Computed values

Tl4In2TeSe4 (Cmc2_1) | HSE06+D3 | bulk modulus in HSE06: 23 GPa | shear modulus in HSE06: 10 GPa | Young's modulus in HSE06: 27 GPa | mean sound speed: 1.33 km/s | shear modulus of the softest plane and direction: 5.8 GPa
SrCaHf2O6 (Pmc21) | HSE06 | bulk modulus in HSE06: 166 GPa | shear modulus in HSE06: 99 GPa | Young's modulus in HSE06: 247 GPa
rhombohedral BFO | HSE06 | bulk modulus in HSE06: 96 GPa | shear modulus in HSE06: 35 GPa | Young's modulus in HSE06: 95 GPa; vs measured: bulk modulus 100 GPa (powder, synchrotron XRD in a diamond anvil cell at room temperature)